sinoite (Si2ON2): calculated and measured properties

Volume
- calculated, PBE: 12.18 Å³/atom
- calculated, PBE+D3: 11.9 Å³/atom
- calculated, SevenNet-0+D3(BJ) (machine-learned potential): 11.91 Å³/atom
- calculated, MS2: 11.84 Å³/atom
- calculated, PBEsol: 11.99 Å³/atom
- calculated, CHGNet 0.3.0 (machine-learned potential): 12.17 Å³/atom
- calculated, HSE06: 11.89 Å³/atom
- calculated, MS-PBEl: 12.08 Å³/atom
- calculated, LDA: 11.75 Å³/atom
- calculated, optB86b-vdW: 11.96 Å³/atom
- calculated, r2SCAN: 11.87 Å³/atom
- calculated, PBE0: 11.89 Å³/atom
- calculated, revPBE+D3(BJ): 11.55 Å³/atom
- calculated, PBE+D4: 11.83 Å³/atom
- lab: 11.82 Å³/atom (diffraction)
- lab: 11.81 Å³/atom (diffraction)
- lab: 11.76 Å³/atom (diffraction)
- lab: 11.70 Å³/atom (diffraction)

Density
- calculated, PBEsol: 2.773 g/cm³
- calculated, r2SCANh: 2.82 g/cm³
- calculated, HSE06: 2.8 g/cm³
- calculated, PBE: 2.731 g/cm³
- calculated, r2SCAN+rVV10: 2.83 g/cm³
- calculated, LDA: 2.813 g/cm³
- calculated, r2SCAN: 2.8 g/cm³
- calculated, r2SCAN+D4: 2.83 g/cm³
- calculated, optB86b-vdW: 2.78 g/cm³
- lab: 2.8 g/cm³ (theoretical (fully dense) density)
- lab: 2.84 g/cm³ (sinoite)
- lab: 2.81 g/cm³ (orthorhombic, theoretical density)

Shear modulus
- calculated, r2SCAN: 102 GPa
- calculated, revPBE+D3: 92 GPa
- calculated, LDA: 94.3 GPa
- calculated, r2SCAN0: 107 GPa
- calculated, PBEsol: 92.76 GPa
- calculated, BEEF-vdW: 96.6 GPa
- calculated, RPBE: 93.6 GPa
- calculated, PBE0: 102 GPa
- calculated, revTPSS: 94.1 GPa
- calculated, MACE-MPA-0 (machine-learned potential): 93.4 GPa
- calculated, PBE: 93.94 GPa
- calculated, vdW-DF2: 95.4 GPa
- calculated, r2SCAN+D3: 101 GPa
- calculated, HSE06: 102 GPa
- lab: 92 GPa (ceramic, hot-pressed)

Young's modulus
- calculated, PBE: 227 GPa
- calculated, r2SCAN+rVV10: 239 GPa
- calculated, revTPSS: 226 GPa
- calculated, AM05: 227 GPa
- calculated, rVV10: 221 GPa
- calculated, PBE0: 248 GPa
- calculated, PBEsol: 223 GPa
- calculated, rev-vdW-DF2: 219 GPa
- calculated, PET-OMAD-S (machine-learned potential): 232.1 GPa
- calculated, LDA: 227 GPa
- calculated, HSE06: 247 GPa
- calculated, HSE06+D3: 237 GPa
- calculated, MACE-MPA-0 (machine-learned potential): 225.3 GPa
- calculated, r2SCAN: 244 GPa
- lab: 220 GPa (ceramic, hot-pressed)

Formation energy
- calculated, revPBE: -1.464 eV/atom
- calculated, PBE: -1.607 eV/atom
- calculated, PBEsol: -1.732 eV/atom
- calculated, MACE-MPA-0 (machine-learned potential): -1.74 eV/atom
- calculated, HSEsol: -1.837 eV/atom
- calculated, r2SCAN+D4: -1.875 eV/atom
- calculated, optB86b-vdW: -1.728 eV/atom
- calculated, rev-vdW-DF2: -1.714 eV/atom
- calculated, MACE-MPA-0+D3(BJ) (machine-learned potential): -1.806 eV/atom
- calculated, MS2: -1.672 eV/atom
- calculated, LDA: -1.965 eV/atom
- calculated, PBE0: -1.741 eV/atom
- calculated, PBEsol+D3: -1.829 eV/atom
- calculated, r2SCAN: -1.831 eV/atom
- lab: -888 kJ/mol, or -1.84 eV/atom (formation enthalpy, powder, 298.15 K, Knudsen-cell mass spectrometry)

Poisson's ratio
- calculated, vdW-DF3-opt2: 0.182
- calculated, HSE06: 0.215
- calculated, PBE0: 0.214
- calculated, PBEsol: 0.203
- calculated, vdW-DF-cx: 0.175
- calculated, BEEF-vdW: 0.193
- calculated, r2SCAN: 0.2
- calculated, LDA: 0.205
- calculated, r2SCAN+rVV10: 0.185
- calculated, PBE: 0.211
- calculated, HSE06+D3: 0.177
- calculated, r2SCANh: 0.202
- calculated, MS2: 0.197
- calculated, revTPSS: 0.202
- lab: 0.2 (polycrystal, 100% dense, ultrasonic pulse-echo overlap and resonance)

Static dielectric constant
- calculated, HSE06: 5.9
- calculated, r2SCAN+rVV10: 5.9
- calculated, PBEsol: 6.234
- calculated, r2SCAN: 5.937
- calculated, PBE: 6.237
- calculated, LDA: 6.188
- lab: 6.17 (dielectric measurement at 1 MHz)
- lab: 6.1 (orthorhombic, ceramic, sintered with Li2O additive)
- lab: 4.8 (ceramic, at 10 GHz)

Entropy at 300 K
- calculated, r2SCAN: 50.8 J/(K mol Si2N2O)
- calculated, PET-OMAD-S (machine-learned potential): 54.8 J/(K mol Si2N2O)
- calculated, PBEsol: 53.95 J/(K mol Si2N2O)
- lab: 45.35 J/(mol K) (standard entropy, sinoite, 298.15 K)
- lab: 44.26 J/(mol K) (standard entropy, sinoite, 298.15 K)

Thermal expansion at 300 K
- calculated, r2SCAN: 1.1 10⁻⁶/K
- calculated, first-order quasi-harmonic phonons in HSE06 (with r2SCAN's k-mesh correction): 0.8 10⁻⁶/K
- calculated, fully quasi-harmonic phonons in HSE06 (with r2SCAN's k-mesh correction): 0.8 10⁻⁶/K
- calculated, r2SCAN, quasi-harmonic to first order: 1.1 10⁻⁶/K
- calculated, PET-OMAD-S (machine-learned potential): 1.471 10⁻⁶/K
- calculated, PBEsol: 1.408 10⁻⁶/K
- lab: 2.86 10⁻⁶/K (polycrystal, 100% dense, 293 to 473 K, differential dilatometry)
- lab: 3.55 10⁻⁶/K (polycrystal, 100% dense, 293 to 1073 K, differential dilatometry)